DFT results

LaSc(BO3)2 (R-3); HSE06; theoretical band gap 6.66 eV
Nb2MgS4 (Imm2), pressure: 4 GPa; HSE06; theoretical band gap 0.65 eV
AlSiTe3 (P-31m); HSE06; theoretical band gap 1.69 eV
Pd3Sn4 (C2/m); r2SCAN; theoretical band gap 0.00 eV
PaO5P (C2/c); r2SCAN; theoretical band gap 3.38 eV
V2MgO4 (I4_1/a); GW (G0W0@r²SCAN); theoretical band gap 1.37 eV
K2Ra2BaO4 (R-3m); HSE06; theoretical band gap 3.37 eV
Hg3Tl2Te4 (C2/c), geometry optimized at the r²SCAN+rVV10 level; LC-ωPBE; theoretical band gap 5.46 eV; vs observed: optical gap 0.9 eV (at an unstated temperature)
GaNiW4C2 (P-6m2); HSE06; theoretical band gap 0.00 eV
CaBeOsO5 (C2/c); HSE06; theoretical band gap 0.59 eV
Pt2ScY (P2_1/m); r2SCAN; theoretical band gap 0.00 eV
In4Fr2O7 (P-31m); r2SCAN; theoretical band gap 1.85 eV
HgZnF5 (C2/c); HSE06; theoretical band gap 0.00 eV
WTa3Hf2C6 (P-3m1); HISS+SOC; theoretical band gap 0.00 eV
In3LaTe4 (R-3m); HSE06; theoretical band gap 0.00 eV
CoNiGe (P-62m), (10-10) surface, 22.8 Å film; HSE06; theoretical band gap 0.00 eV
B3P2Sb (P3m1), under biaxial strain of +1% in the (0001) plane, other dimensions fixed; HSE06; theoretical band gap 0.94 eV
FeRb3F6 (Fm-3m); HSE06; theoretical band gap 5.40 eV
AgLa3O6 (P2/m); evGW0@r²SCAN; theoretical band gap 2.87 eV
HgAg2SiS4 (I-42m); DD-RSH-CAM with spin-orbit coupling; theoretical band gap 1.92 eV
Nb3N2 (Immm); HSE06; theoretical band gap 0.00 eV
MoScN2 (R-3m); HSE06; theoretical band gap 0.00 eV
ZnCaP (C2/m); HSE06; theoretical band gap 1.24 eV
LuGeNO2 (Imma); optB88-vdW; theoretical band gap 1.43 eV